DFT results

Cd(H2PO4)2·2H2O [P21/c] by r2SCAN+rVV10 => V/N 9.4 A^3/atom
orpiment (As2S3) [P2_1/c], biaxially strained by +1% in the (010) plane by PET-OMat-S+D3(BJ) (machine-learned potential) => V/N 22.5 A^3/atom [experiment: unstrained As2S3 (P21/c): volume = 23.38 Å³/atom (diffraction)]
ZrCu5Al7 [Imm2] by r2SCAN meta-GGA => V/N 14.1 A^3/atom
Tl2Ba2USe6 [C2/m] by r2SCAN+rVV10 => V/N 34.6 A^3/atom
Gd2GaSbO7 [Imma] by r2SCAN meta-GGA => V/N 12.3 A^3/atom
BaS6 [C2/c] by OFR2 => V/N 25.8 A^3/atom
Cd2ZnSe3 [I-4m2] by PET-OMat-S+D3(BJ) (machine-learned potential) => V/N 26.6 A^3/atom
Ti2Sn2O7 [C2/m] by MACE-MPA-0 (machine-learned potential) => V/N 15.2 A^3/atom
YPt2GaGe [P4/nmm] by r2SCAN meta-GGA => V/N 18.3 A^3/atom
LuGeAsTe4 [Pnma] by r2SCAN meta-GGA => V/N 31.9 A^3/atom
Sr2AlAsO6 [Fm-3m], under uniaxial strain of +1% in the [111] direction by r2SCAN+D3(BJ)-ATM => V/N 10.7 A^3/atom
hexagonal diamond Si, biaxially strained by +1.5% in the (0001) plane by CAM-B3LYP => V/N 20.6 A^3/atom [experiment: unstrained Si (Fd-3m): volume = 20.02 Å³/atom (298 K, diffraction)]